Simulation summary

Within DFT (PBEsol), Zn replacing Cu in Cs₅CuO₂Te (P4/mmm) (on 1 of 4 sublattice sites) (remark: doubtful: the moment doesn't fit the electron count, so bands are partly filled on this k-mesh) is found to have a net spin moment of the cell of 0.750 μB and a largest spin moment on one atom of 0.009 μB.

GaSb (gallium(III) antimonide) was studied in vdW-DF-cx, where its formation energy equals -0.11 eV/atom. When GaSb (F-43m) is measured, the formation enthalpy is -41.9 kJ/mol, or -0.217 eV per atom.

Within DFT (r2SCAN), Y₂Pt₅Au (Pbam) is found to have an elastic constant (C44) of 90.4 GPa, an elastic constant (C55) of 90.9 GPa and an elastic constant (C66) of 51.7 GPa.

Within r²SCAN+rVV10, Cs₂TcI₄Br₂ (C2/m) is found to have a field gradient Vzz (Cs) of 1.38 ×10²¹ V/m², a field gradient's asymmetry (Cs) of 0.22, a quadrupole coupling size (Cs) of 0.114 MHz, a highest NQR line (Cs) of 0.024 MHz, a field gradient Vzz (Tc) of -3.72 ×10²¹ V/m² and a field gradient's asymmetry (Tc) of 0.17.